Computed values

With r2SCAN shifted to the HSE06 gap, we obtain for NASICON-type Na₃Sc₂P₃O₁₂ (Cc) a direct-transition absorption onset at α = 1 × 10⁴ cm⁻¹ of 6.89 eV, a calculated E_onset − Eg of 0.06 eV, a direct-transition absorption onset at α = 10 × 10⁴ cm⁻¹ of 7.05 eV, a direct absorption coefficient at 589 nm of 0.00 per μm and an ideal solar cell efficiency η (thickness L = 0.5 μm, direct absorption) of 0.0 %. With r2SCAN meta-GGA, we obtain for Al₂CuLi₂ (R3̄m) a Li–Li nearest-neighbor distance of 2.52 Å and a closest Cu–Al contact distance of 2.54 Å. With r2SCAN meta-GGA, we obtain for filled beta-Mn-type Pd₂Mo₃N a shear elastic modulus of 131 GPa, an elastic modulus of 342 GPa, a lateral contraction ratio ν of 0.30, a density ρ of 10.8 g/cm^3, a bulk modulus under hydrostatic loading of 287 GPa and a universal anisotropic index of 0.02. Experimentally, Pd2Mo3N (P4132) has a bulk modulus of 333 GPa (cubic, 300 K, high-pressure powder XRD in diamond-anvil cell). Calculations on SnCu₂Tl₂S₄ (Ibam) with phonons at Γ and the response to a field (r2SCAN+rVV10) yield an effective polar optical phonon energy of 12 meV. With r2SCAN + SOC, we obtain for Rh₂CoHf (P4/mmm) a cobalt orbital moment m_orb for S ∥ c of 0.076 μ_B and a Co orbital magnetic moment (spin quantization axis along a) of 0.076 μ_B. With N12, we obtain for MgFe2O3 (C2/m) (remark: not the ground state) a net magnetization of 0.00 Bohr magnetons per atom. Calculations on ZnCrO(PO4) (C2/c) with HSE06 hybrid DFT yield a calculated bandgap of 4.24 eV. With r2SCAN+U, we obtain for Mo₂MgO₇ (P2₁/c) (temperature: 300) a c-axis lattice thermal conductivity at 300 K from the Boltzmann transport equation with r2SCAN+U of 0.81 W/mK. Calculations on Ga₂BeTe₄ (I4̄) (+1% biaxial strain in the (001) plane) with DFT-LDA yield a hole effective mass (harmonic mean over directions) of 0.232 m_0. With r2SCAN+rVV10, we obtain for Y2Ru (I4/mmm) a volume-normalized absorption cross section of a small nanosphere in water (400–700 nm) of 18 μm²/μm³ and a volume-normalized absorption cross section of a small nanosphere in water (700–1350 nm) of 5.5 μm²/μm³. Calculations on Sn₂InCsF₈ (P1̄) with r2SCAN meta-GGA yield a V/N of 18.8 Å^3/atom. With r2SCAN meta-GGA, we obtain for GaZr₂Ge₃ (Amm2) a Zr 4d contribution to N(EF) in states per eV per Zr atom of 0.49, a Ga 4s contribution to N(EF) in states per eV per Ga atom of 0.021, a Ga 4p contribution to N(EF) in states per eV per Ga atom of 0.15, a Ge 4s contribution to N(EF) in states per eV per Ge atom of 0.012 and a Ge 4p contribution to N(EF) in states per eV per Ge atom of 0.11. Calculations on CaMgSi2O6 (C2/c) with r2SCAN meta-GGA yield an energy above the convex hull of 80 meV per atom, a cohesive energy Ec of 6.13 eV atom⁻¹ and a density ρ of 2.88 g/cm^3. As measured, CaMgSi2O6 (C2/c) has a density of 3.277 g/cm³ (diopside, 298 K, X-ray diffraction). Calculations on GaZnON (Pmc2₁) (at 600 K) with r2SCAN meta-GGA yield a lattice thermal conductivity (κl) along [100] of 18 W/mK, a lattice thermal conductivity along the b axis of 15 W/mK and a κph ∥ c of 17 W/mK. With r2SCAN+rVV10, we obtain for VTiS₄ (C2/m) a calculated band gap of the monolayer of 0.00 eV. With r2SCAN+rVV10, we obtain for As₂TeSeI₂ (Pm) a per-atom electron population of the occupied As(4s) states of 1.9, an occupied As 4s band center relative to the valence band maximum of -10.13 eV, a per-atom electron population of the occupied As(4p) states of 2.8, a per-atom electron population of the occupied Te(5s) states of 1.9, an occupied Te 5s band center relative to the valence band maximum of -10.69 eV and a per-atom electron population of the occupied Te(5p) states of 4.0. Calculations on Ga₂PtNiCo₂Mn₂ (P4̄m2) with r2SCAN meta-GGA yield a V/N of 12.6 Å^3/atom. Calculations on Ta₂Sr₃Li₆O₁₁ (Pmma) with HSE06 hybrid DFT yield a calculated Eg (direct) of 5.95 eV, a bandgap calculated with spin–orbit coupling (SOC) of 5.78 eV and a calculated lowest direct energy gap with spin–orbit effects of 5.92 eV. Calculations on an Y₄GeO₈(010) slab (Pnma) (a half-occupied layer of O termination above a half-occupied layer of Y, a half-occupied layer of Y, a half-occupied layer of O and O, from the bulk band edges) with HSE06 hybrid DFT yield a surface ionization potential of 5.64 eV. With DFT (PBEsol), we obtain for TaY₂As₃O (Immm) (remark: without LO-TO splitting) a maximum zone-center phonon frequency (no LO-TO splitting) of 536 cm-1. With DFT (PBEsol), we obtain for CoVGe₂ (P4/nmm) a DOS near EF (about ±0.4 eV) of 0.837 states/eV per atom. With EAM (force field), we obtain for AlNi₂Pd (P4/mmm) (at 2.5 GPa) a softest optical mode frequency at q = 0 (negative if unstable) of 133.8 cm-1. With r2SCAN meta-GGA, we obtain for YLaO₃ (Imma) an energy above the convex hull of 53 meV per atom, a cohesive energy Ec of 7.04 eV atom⁻¹ and a density ρ of 5.92 g/cm^3. With mBEEF, we obtain for an AlZnY₂(110) slab (Fm3̄m) (10.0 Å film) a DOS near EF (about ±0.2 eV) of 0.827 states/eV per atom. Calculations on ZnCaOS (P6₃mc) with r2SCAN meta-GGA yield a shear elastic modulus of 37.8 GPa, an elastic modulus of 97.6 GPa, a lateral contraction ratio ν of 0.29, a density ρ of 3.69 g/cm^3, a bulk modulus under hydrostatic loading of 77.7 GPa and a universal anisotropic index of 0.06. Measurements on it find a density of 3.66 g/cm³ (hexagonal, calculated from lattice parameters). Calculations on Au₃Sc₂Ca (P4/mmm) with r2SCAN meta-GGA yield a shear elastic modulus of 32.7 GPa, an elastic modulus of 87.4 GPa, a lateral contraction ratio ν of 0.34, a density ρ of 9.65 g/cm^3, a bulk modulus under hydrostatic loading of 88.7 GPa and a universal anisotropic index of 0.28. Calculations on AuMoZr₂ (P4/mmm) with TPSS yield a DOS near EF (about ±0.2 eV) of 0.797 states/eV per atom and an average Fermi velocity of 3.928 10⁵ m/s. Calculations on Sr₂TeI₂ (P3̄m1) (-1% biaxial strain in the (0001) plane) with HSE06+D3 yield a V/N of 42.7 Å^3/atom. With rigid-ion Morse (force field), we obtain for SnMgO₃ (R32) a softest optical mode frequency at q = 0 (negative if unstable) of 182.5 cm-1. With DFT (PBEsol), we obtain for RuTaAs (F4̄3m) a bulk modulus B0 of 210 GPa. With PBEsol+DMFT, we obtain for Ir₂FeZn (Fm3̄m) a calculated bandgap of 0.00 eV. Calculations on BiZnAu₂ (P2₁/m) with r2SCAN meta-GGA yield a bulk modulus B0 of 90 GPa.